{"formula": "GeSiS₃", "sg": "P2₁/c, monoclinic", "xc": "r2SCAN", "formation energy [eV/atom]": -0.5}
{"formula": "In3AlN4", "sg": "P-43m", "xc": "r2SCAN", "formation energy [eV/atom]": -0.4}
{"formula": "TaSi", "sg": "P2₁3, cubic", "xc": "rev-vdW-DF2", "formation energy [eV/atom]": -0.4}
{"formula": "Li₂MgNpSe₄", "sg": "P2/m, monoclinic", "xc": "r2SCAN", "formation energy [eV/atom]": -1.5}
{"formula": "NaSrLaF6", "sg": "P3", "xc": "r2SCAN", "formation energy [eV/atom]": -4.1}
{"formula": "Cd₂SnS₂Se", "sg": "P3m1, trigonal", "xc": "r²SCAN+D3(BJ)", "formation energy [eV/atom]": -0.7}
{"formula": "HfTiS₂Se₂", "sg": "P2/m, monoclinic", "xc": "r²SCAN+rVV10", "remark": "doubtful: it includes the strain energy of another functional's geometry", "formation energy [eV/atom]": -1.6}
{"formula": "MoPd2Au", "sg": "R3m", "xc": "r2SCAN", "formation energy [eV/atom]": 0.0}
{"formula": "TiTe₂ (titanium ditelluride)", "sg": "P6₃mc, hexagonal", "xc": "MS-PBEl", "remark": "doubtful: it includes the strain energy of another functional's geometry", "formation energy [eV/atom]": -0.7, "measured": "TiTe2 (P-3m1): formation enthalpy -50.9 kcal/mol, or -0.736 eV/atom"}
{"formula": "Cs₂SrCaH₆", "sg": "Fm-3m, cubic", "xc": "PBEsol", "formation energy [eV/atom]": -0.4}
{"formula": "Bi2O2Se", "sg": "I4/mmm", "xc": "r²SCAN+D4", "formation energy [eV/atom]": -1.1, "measured": "formation enthalpy -438 kJ/mol (at 298 K, from decomposition pressures)"}
{"formula": "CaCdYZn", "sg": "P4mm, tetragonal", "xc": "PET-OMat-S (machine-learned potential)", "formation energy [eV/atom]": -0.3}